{"formula": "rhombohedral ZnCd₂S₂Se", "sg": "R3", "xc": "HISS+SOC", "calculated largest energy gap near the Fermi level [eV]": 2.289, "calculated E_gap (HOMO-LUMO) [eV]": 2.289}
{"formula": "monoclinic SnZnKTe₃", "sg": "P2₁/m", "case": "tin-119 Mössbauer spectra", "xc": "r2SCAN+rVV10", "tin isomer shift referenced to SnO₂ or CaSnO₃ [mm/s]": 2.79, "Sn Mössbauer ΔE_Q [mm/s]": -0.17, "electric field gradient V_zz at Sn [×10²¹ V/m²]": 1.92, "asymmetry parameter η of the Sn EFG tensor": 0.76}
{"formula": "monoclinic InGeBi", "sg": "Cm", "case": "in the InGeSb lattice", "xc": "PBEsol", "average nearest-neighbor distance ⟨d_NN⟩ [angstrom]": 2.794, "Bi-site bond distance averaged over the first neighbor shell [angstrom]": 3.024}
{"formula": "Sn3Sb2Te", "sg": "Fddd", "xc": "r2SCAN+rVV10", "mean atoms-in-molecules (AIM) basin volume for Sn [Å3]": 25.4, "mean atoms-in-molecules (AIM) basin volume for Sb [Å3]": 32.0, "mean atoms-in-molecules (AIM) basin volume for Te [Å3]": 34.9}
{"formula": "Hf4Pd3Pt", "sg": "Pm", "xc": "r²SCAN", "mean Bader charge on hafnium atoms [e]": 1.70, "mean Bader charge on palladium atoms [e]": -1.58, "mean Bader charge on platinum atoms [e]": -2.07}
{"formula": "HfNi6Ga", "sg": "P4/mmm", "xc": "r²SCAN", "n(Hf 5d) per atom summed over filled states": 3.3, "occupied Hf 5d band center relative to the Fermi level [eV]": -3.17, "n(Ni 3d) per atom summed over filled states": 8.9, "occupied Ni 3d band center relative to the Fermi level [eV]": -1.93, "n(Ga 4s) per atom summed over filled states": 1.3, "occupied Ga 4s band center relative to the Fermi level [eV]": -7.52}
{"formula": "InAlTe2", "sg": "C2/m", "xc": "PBEsol", "mean atomic volume [Å³ per atom]": 27.3}
{"formula": "Ti2Pt2AlSb", "sg": "I-42d", "xc": "r²SCAN", "remark": "signs depend on the cell's orientation", "d14 coefficient [pC/N]": 2.8, "d36 coefficient [pC/N]": 3.5}
{"formula": "tetragonal Al₂AuBaGe", "sg": "I4mm", "xc": "r2SCAN+D3(BJ)", "mean density of states in a window of roughly ±0.2 eV centred on E_F [states/eV per atom]": 0.276}
{"formula": "cubic GaZnAu", "sg": "F-43m", "xc": "r²SCAN", "lightness in the CIE L*a*b* color space": 90, "a* coordinate in CIELAB color space": 0.00, "b* value": 20, "chroma in the CIE L*a*b* colour space": 20}
{"formula": "rhombohedral KBe₂BO₃F₂", "sg": "R32", "case": "calculated at 300 K", "xc": "r²SCAN", "50% thermal conductivity accumulation frequency at 100 nm grain size [cm^-1]": 335, "90% thermal conductivity accumulation frequency at 100 nm grain size [cm^-1]": 592}
{"formula": "CaGeO₃ wollastonite", "sg": "P-1", "xc": "r²SCAN", "remark": "without LO-TO splitting", "highest Γ-point phonon frequency [cm^-1]": 943}
{"formula": "Na3AgNp2Te6", "sg": "C2/m", "xc": "r2SCAN+rVV10", "hole effective mass m_h* at 2° to the [101] axis [mₑ]": 2.3, "hole effective mass m_h* at 3° to the [10−1] axis [mₑ]": 5.5, "hole effective mass along b [mₑ]": 5.8}
{"formula": "monoclinic BeAg₂GeO₄", "sg": "Pc", "case": "temperature: 300, bands: hse06, carriers: holes, doping: 19", "xc": "strained cells' levels (r2SCAN, without spin-orbit coupling)", "DP constant for holes [eV]": 2.3}
{"formula": "hexagonal Ca₃Ba₃As₄P₂", "sg": "P-62m", "case": "calculated at 300 K", "xc": "r2SCAN+rVV10", "lattice thermal conductivity κ_L of an individual 100 nm crystallite along the a axis [W/m·K]": 1.1, "κ_L ∥ b (within one 100 nm grain) [W/m·K]": 1.1, "lattice thermal conductivity along the c axis within a single 100 nm grain [W/m·K]": 1.0}
{"formula": "orthorhombic WTi", "sg": "Imma", "xc": "PET-OMat-S (machine-learned potential)", "mean atomic volume [Å³ per atom]": 16.4}
{"formula": "YPtAs", "sg": "P63/mmc", "xc": "r2SCAN + spin-orbit coupling", "remark": "The undoped crystal's own electrons and holes change the coefficient by 10 μV/K or more up to 10²¹ per cm³ at 300 K, up to 10²¹ at 600 K and up to 10²¹ at 900 K, and the second set's often at heavier doping and lower temperature too. Those values, of which some even have their sign reversed, hang on the overlap, and on giving electrons and holes the same relaxation time. r2SCAN can close a real gap", "intrinsic Seebeck coefficient along the a axis at 300 K [μV K⁻¹]": 4, "intrinsic Seebeck coefficient along the a axis at 600 K [μV K⁻¹]": 10, "intrinsic Seebeck coefficient along the a axis at 900 K [μV K⁻¹]": 18, "intrinsic Seebeck coefficient along the c axis at 300 K [μV K⁻¹]": -22, "intrinsic Seebeck coefficient along the c axis at 600 K [μV K⁻¹]": -42, "intrinsic Seebeck coefficient along the c axis at 900 K [μV K⁻¹]": -56}
{"formula": "Ag2GeTeS2", "sg": "Imm2", "xc": "r²SCAN", "total magnetic moment per atom [μB per atom]": 0.00}
{"formula": "layered LiCoO2", "sg": "R-3m", "case": "electrons", "xc": "HSE06 + spin-orbit coupling", "600 K Seebeck coefficient when doped to 1e+18 carriers per cubic centimeter [μV K⁻¹]": -815, "600 K Seebeck coefficient when doped to 1e+19 carriers per cubic centimeter [μV K⁻¹]": -617, "600 K Seebeck coefficient when doped to 1e+20 carriers per cubic centimeter [μV K⁻¹]": -419, "600 K Seebeck coefficient when doped to 1e+21 carriers per cubic centimeter [μV K⁻¹]": -228}
{"formula": "NiRh2Te4", "sg": "Fd-3m", "xc": "r²SCAN", "plasma energy [eV]": 1.91, "root-mean-square Fermi velocity [×10⁵ m/s]": 2.76, "ρλ [×10⁻¹⁶ Ω m²]": 45.8}
{"formula": "monoclinic Be₂KRbCl₆", "sg": "C2/c", "xc": "r2SCAN+rVV10 shifted to the HSE06 gap", "photon energy hν at the 1 per micron onset of direct absorption [eV]": 7.20, "calculated absorption onset energy minus bandgap [eV]": 0.40, "photon energy hν at the 10 per micron onset of direct absorption [eV]": 7.76, "direct optical absorption coefficient α at λ = 589 nm [per μm]": 0.00, "maximum theoretical PV efficiency for a 0.5-micrometer-thick absorber (direct absorption only) [%]": 0.0}
{"formula": "C7H12INO", "sg": "P-1", "xc": "r2SCAN+rVV10", "mean atomic volume [Å³ per atom]": 9.2, "experiment": "volume = 9.99 Å³/atom (293 K, diffraction)"}
{"formula": "trigonal Hg₂KRbAs₂", "sg": "P-3m1", "xc": "HSE06", "calculated E_gap [eV]": 0.00}
{"formula": "TiGaSi", "sg": "Cmcm", "case": "at 6 GPa", "xc": "PET-OMat-S (machine-learned potential)", "softest optical mode frequency at q = 0 (negative if unstable) [cm^-1]": 108.0}